First-principles data

Formula	Space group	Case	Theory	Volume [Å³/atom]	measured
Zr4Au	C2/m, no. 12	-	DFT (PBEsol)	21.0	-
graphite (C)	P63/mmc	-	DFT-LDA	8.6	volume 8.82 Å³/atom (diffraction)
Rb2MnI4	I4/mmm	-	HSE06 hybrid DFT	44.3	-
PdCu3Zn4	I4/mmm, no. 139	-	r2SCAN meta-GGA	12.9	-
Ag3Ni2RhO6	C2/m	-	r²SCAN+U	11.3	-
Na3MnTi2Se6	P-1	-	r2SCAN meta-GGA	21.6	-
Ca2ZnTe3	Immm, no. 71	-	PET-OMAD-S (machine-learned potential)	28.4	-
RbAg2RhF6	R-3	+1.6% biaxial strain in the (11-20) plane	r²SCAN+D3(BJ)-ATM+SOC	16.5	-
Mn22GaC6	P-1	-	r2SCAN meta-GGA	10.7	-
Zr4BN3	Pm-3m	at 2 GPa	PET-OMat-S (machine-learned potential)	12.6	-
LaOSe	Cmce	-	r2SCAN meta-GGA	21.0	-
Mn2CoSn	F-43m, no. 216	-	PET-OMat-S (machine-learned potential)	13.8	-
BaSrBi	P4/nmm, no. 129	-	r²SCAN+rVV10	41.9	-
PbMn2F6	P-31m	-	SevenNet-l3i5 (machine-learned potential)	16.2	-
Y4RhPt3	Pmm2, no. 25	-	r2SCAN meta-GGA	21.9	-
MgTi36SnSi16N18	P-6m2, no. 187	-	r2SCAN meta-GGA	12.4	-
Mg3TiO5	Pbam, no. 55	-	r2SCAN meta-GGA	9.8	-
La3Ag4Sn2	C2/m, no. 12	-	r2SCAN meta-GGA	26.4	-
KCu3Cl6	C2/m	-	r2SCAN meta-GGA	22.3	-
Co6NiPd	Pm	Pm order with 67% unlike pairs	DFT (PBEsol)	11.0	-
CaCuO2	P4/mmm, no. 123	[100] axis strained uniaxially by -1%	HSE06 hybrid DFT	11.7	-
CO2	Pbcn	at 1.5 GPa	rVV10	12.7	CO2 (Pa-3) at ambient pressure: volume 14.82 Å³/atom (150 K, diffraction)
AgAu8Ga2	C2/m, no. 12	-	r2SCAN meta-GGA	17.4	-
Mn3Ni2	P4/mmm, no. 123	-	SevenNet-0 (machine-learned potential)	11.7	-